Computed values

formula & symmetry & method & result & measured \\
\hline
Cs$_{3}$Dy$_{3}$ZrS$_{8}$ & R$\bar{3}$m & r2SCAN+rVV10 & m$_{e}$* in the ab plane 0.56 m_e; c-axis electron effective mass 0.90 m_e & - \\
BeZnSe$_{2}$ & R$\bar{3}$m & DFT-LDA & cell volume per atom 16 Å^3/atom & - \\
lithium peroxide (LiO) & P$\bar{6}$2m & PET-OMAD-S (machine-learned potential) & cell volume per atom 8 Å^3/atom & LiO (P63/mmc): volume 8.37 Å³/atom (diffraction) \\
monoclinic copper(II) fluoride & - & r²SCAN & incompressibility 84 GPa & - \\
Y2Ir5GeB2 & P4/mbm & r²SCAN & unscreened plasma frequency 3.42 eV; r.m.s. Fermi speed 5.30 ×10⁵ m/s; electrical resistivity times electron MFP 24.0 ×10⁻¹⁶ Ω m²; minimum plasma frequency 1.83 eV; ħω_p (max) 5.34 eV; ρλ along the most favorable axis 10.4 ×10⁻¹⁶ Ω m² & - \\
AgTlSe$_{2}$ & R$\bar{3}$m & MACE-MPA-0 (machine-learned potential) & lowest zone-centre optic mode frequency (negative when imaginary) 30.11 cm^-1 & - \\
BaDy$_{2}$CuO$_{5}$ & Pnma & r²SCAN & √⟨u²⟩ per Cartesian component for Ba at 298 K 0.084 Å; √⟨u²⟩ per Cartesian component for Dy at 298 K 0.061 Å; √⟨u²⟩ per Cartesian component for Cu at 298 K 0.067 Å; √⟨u²⟩ per Cartesian component for O at 298 K 0.081 Å & - \\
BaIr$_{6}$Ga$_{12}$ & R$\bar{3}$m & r²SCAN & Fermi-level DOS projected onto Ba 5d orbitals (per eV per Ba atom) 0.22; Fermi-level DOS projected onto Ir 5d orbitals (per eV per Ir atom) 0.27; Fermi-level DOS projected onto Ga 4s orbitals (per eV per Ga atom) 0.035; Fermi-level DOS projected onto Ga 4p orbitals (per eV per Ga atom) 0.20 & - \\
Pt2ZnIn2 & P-3m1 & r²SCAN & theoretical electronic band gap E$_{g}$ with SOC included 0.00 eV & - \\
SrAgAu$_{2}$Al & I$\bar{4}$m2 & r²SCAN & CIE L* 89; a* coordinate in CIELAB color space -2; b* (CIELAB color) 3; C* 4 & - \\
Fm-3m HoAs(100) on Pm-3m SrTiO3(100) & - & r2SCAN+rVV10 & closest atomic contact across the interface 2.57 Å; interface dipole (ID) -0.10 eV & - \\
YTaN2 & P63/mmc & r²SCAN & 4d-projected electron count per Y site in the occupied bands 1.6; occupied Y 4d band centre relative to E$_{F}$ -4.86 eV; 5d-projected electron count per Ta site in the occupied bands 3.3; occupied Ta 5d band centre relative to E$_{F}$ -4.01 eV; 2p-projected electron count per N site in the occupied bands 4.1; occupied N 2p band centre relative to E$_{F}$ -5.27 eV & - \\
BiIn$_{2}$GaS$_{6}$ & P2$_{1}$/m & r2SCAN+rVV10 & enthalpy of formation -0.7 eV per atom & - \\
CuSnOS & P4/nmm & r2SCAN+rVV10 & (ρλ)_max (worst transport axis) 306 ×10⁻¹⁶ Ω m² & - \\
delta-titanium hydride & - & r²SCAN & cell volume per atom 7 Å^3/atom & volume 7.42 Å³/atom (diffraction) \\
Ti$_{2}$Ni$_{2}$GaBi & I$\bar{4}$2d & r2SCAN + SOC & SOC-induced valence-band spin splitting 2 meV; conduction-electron spin splitting 11 meV; spin-splitting coefficient α$_{CB}$ 0.25 eV Å & - \\